According to r²SCAN, LaMnCuGe2 in No. 119 has a mean net atomic charge of La from Bader analysis of 1.50 e, a mean net atomic charge of Mn from Bader analysis of 0.52 e, a mean net atomic charge of Cu from Bader analysis of -0.20 e and a mean net atomic charge of Ge from Bader analysis of -0.91 e.
According to SCAN, an Ag dopant on a Sn site (Ag_Sn) in L12 Ni3Sn (1 in every 8 substituted) has a density of states N(E) averaged over approximately EF ± 0.4 eV of 0.985 states/eV per atom.
According to HSE06+D3, Be2SbI in No. 122 has a computed direct band gap of 2.35 eV, a computed band gap with SOC of 1.97 eV, a mass per unit volume of 4.95 g/cm^3 and a formation energy ΔEcp relative to the most competing phases of 249 meV/atom.
According to r2SCAN+rVV10, SiO2 (001) [P41212] on a NaInS2 (10-14) substrate has a minimum interfacial distance of 2.10 angstrom.
According to r²SCAN, La2Ir2Ga in No. 15 has a real part of the dielectric function at 633 nm of 1.3 and an imaginary relative permittivity (2nk) at 633 nm of 19.
According to r²SCAN, InNbO4 (indium orthoniobate) in No. 12 (600 K) has a lattice contribution to the thermal conductivity of 3.5 W/(m·K), a κ_lat without phonon-isotope scattering of 3.5 W/(m·K), a κ_lat (grain size 100 nm) of 2.8 W/(m·K), a lattice heat diffusivity of 1.3 mm²/s, a heat capacity at constant volume (Cv) of 2.67 MJ/(m³ K) and a heat-capacity-weighted anharmonic phonon linewidth as a percentage of frequency of 5.7.
Measurements on HgO (Pnma) find a band gap of 2.19 eV (powder, photoconductivity). According to HSE06+D3(BJ), hexagonal mercury monoxide has a computed bandgap of 2.69 eV.
According to r2SCAN+U+rVV10, Rb2Mn3Br8 in R-3m has a mean Mn spin moment together with the spin it induces in its surroundings of 5 Bohr magnetons.
According to bond-order (force field), ZnTe in F-43m (+1.12% shear strain between [110] and [001]) has a total energy per atom referenced to zero strain of 0.284 meV/atom and a τ_shear of 0.296 GPa.
At the r²SCAN level, MgRuSn4 in No. 140 shows an Im ε_inter at ħω = 3 eV of 26 and an Im ε_inter at ħω = 5 eV of 9.7.
At the r2SCAN+rVV10 level, Li (100) on a Co2FeAl (100) substrate, lattice match 4 shows a separation work of 2.12 J m-2, a minimum interfacial distance of 2.52 angstrom and a ΔΦ (film relative to the substrate) of -1.27 eV.
According to r2SCAN + SOC, electrons in the conduction band of Y2(SO4)3 (diyttrium trisulfate) in No. 167 (remark: The electrons are so heavy that they may hop rather than move in bands, which the calculation assumes) has a Seebeck coefficient (1e+18 cm⁻³ doping, 900 K) of -862 μV K⁻¹, a Seebeck coefficient (1e+19 cm⁻³ doping, 900 K) of -664 μV K⁻¹, a Seebeck coefficient (1e+20 cm⁻³ doping, 900 K) of -466 μV K⁻¹ and a Seebeck coefficient (1e+21 cm⁻³ doping, 900 K) of -270 μV K⁻¹.